crystal, symmetry, case, method, result, expt.
AuCd-type IrMo, -, -, DFT (PBEsol), electron-phonon coupling constant λ 0.467; electrons' mean free path at 300 K 7.815 nm, -
ordered Hf₀.₅Ti₀.₅O₂, P2/c, -, PET-OMAD, rise of pressure for each kelvin at fixed volume and 300 K by a learned potential 5.51 MPa/K, -
ThNCl, P4/nmm, (001) surface, r²SCAN+rVV10, surface semilocal ionisation energy 6.00 eV; surface semilocal electron affinity 3.29 eV, -
NbAuI₆, P3̄1c, -, r²SCAN+rVV10, density 6.35 g/cm³; energy above competing phases 74 meV/atom; cohesive energy 2.74 eV/atom, -
CoRuS4, P21/c, -, r2SCAN meta-GGA, formation energy -0.57 eV per atom, -
CrInCs₄Cl₈, I4/mmm, -, r²SCAN+U, magnetic moment 0.00 μB per atom, -
UAsS, P4/nmm, -, r2SCAN meta-GGA, density 8.91 g/cm³; energy above competing phases -113 meV/atom; cohesive energy 5.25 eV/atom; states at Fermi level 0.53 per eV per atom, "density 9.326 g/cm³ (PbFCl type, X-ray diffraction)"
VTi₃CN₃, P4mm, -, r2SCAN meta-GGA, volume 9.4 Å³ per atom, -
ZnGeP₂S₆, R3, -, "r²SCAN, of the electrons alone, at long wavelengths", birefringence 0.244; refractive index 2.581, -
CaLi₂GeO₄, I4̄2m, -, r2SCAN meta-GGA, volume 10.8 Å³ per atom, volume 10.89 Å³/atom (diffraction)
Na₇Te₂F₃, P4/mmm, -, r2SCAN meta-GGA, magnetic moment 0.00 μB per atom, -
GaBAsSb, R3m, +1.6% isotropic strain within the (0001) plane, DFT (PBEsol), bulk modulus 74 GPa, -
tetragonal BiOCl, -, (001) surface, r²SCAN+D4, surface ionization energy 7.78 eV, -
ordered SiI₀.₅Br₀.₅, P3m1, -, G0W0 with spin-orbit coupling, calculated band gap 1.93 eV, -
BP, Fm3̄m, -, DFT (PBEsol), formation energy 0.55 eV per atom, "BP (cubic, F-43m): formation enthalpy -29 kcal/mol (295 K, from violet phosphorus)"
Ni₃K₂S₂, R3̄m, -, r2SCAN meta-GGA, density 3.22 g/cm³; energy above competing phases 313 meV/atom; cohesive energy 3.50 eV/atom; states at Fermi level 0.41 per eV per atom, -
PdPtSi₂, P2₁/m, "Pt_Pd⁰ center, 32-atom supercell, referenced to the pure elements", PET-OMAD-S (machine-learned potential), formation energy -0.21 eV, -
NaBBr₄, P2₁/m, -, r2SCAN meta-GGA, electronic permittivity 2.83, -
L12 Cu₃Pt, -, -, DFT (PBE), volume 12.9 Å³ per atom, -
w-BN, -, -, DFT (PBEsol), bulk modulus 387 GPa, "bulk modulus 400 GPa (wurtzite, 300 K)"
ordered InP₀.₇₅Sb₀.₂₅, I4̄2m, -, DFT (PBEsol), bulk modulus 59 GPa, -
ordered AlP₀.₅As₀.₅, P4̄m2, -, DFT (PBE), elastic Debye temperature 453.9 K, -
CuAl2-type Mn₂B, -, "double counting: fixed, kelvin: 600", PBEsol+DMFT at 600 K with a fixed double counting, "magnetic ions' share of the states at the poorer edge of the gap by DMFT, taken as 0 if there is no gap or a wide band sets it 0.0 %; mean lasting moment of the Mn atoms by DMFT 0.6 μB", -
WTaN₂, Imm2, -, r2SCAN meta-GGA, formation energy -0.77 eV per atom, -
OsRuGe₃, Pbcn, "gap: HSE06, wavelength: 589, thickness: 500", "an independent-particle absorption spectrum (r²SCAN+rVV10, shifted to HSE06's gap)", calculated height of the onset of absorption above the band gap 0.47 eV; refractive index at 589 nm 5.60; birefringence at 589 nm 0.506, -
CsCl-type CsI, Pm-3m, -, DFT-LDA, calculated band gap 3.80 eV, band gap 6.4 eV
Zr3SnO8, I-42m, -, r2SCAN meta-GGA, density 6.32 g/cm³; cohesive energy 6.81 eV/atom, -
Fe₄ZrScSi₄, P4/mmm, -, r2SCAN meta-GGA, formation energy -0.55 eV per atom, -
3R-MoS₂, R3m, "2D sheet, 1-layer-thick film", PBE+D3(BJ), cleavage energy 0.53 J/m², -
TcLi₂O₃, R3̄c, -, r2SCAN meta-GGA, formation energy -1.95 eV per atom, -
InCd₂NaS₄, Cm, -, r²SCAN+rVV10, volume 25.6 Å³ per atom, -
SnSb₂Se₂Te₂, R3m, "Pb_Sb center (3-fold site), with 25% lead", r²SCAN+rVV10, lattice constant a 4.176 Å; lattice constant c 41.49 Å; mean distance from the doped site to its 3 nearest neighbours 2.832 Å; change in volume per atom -0.102 %, -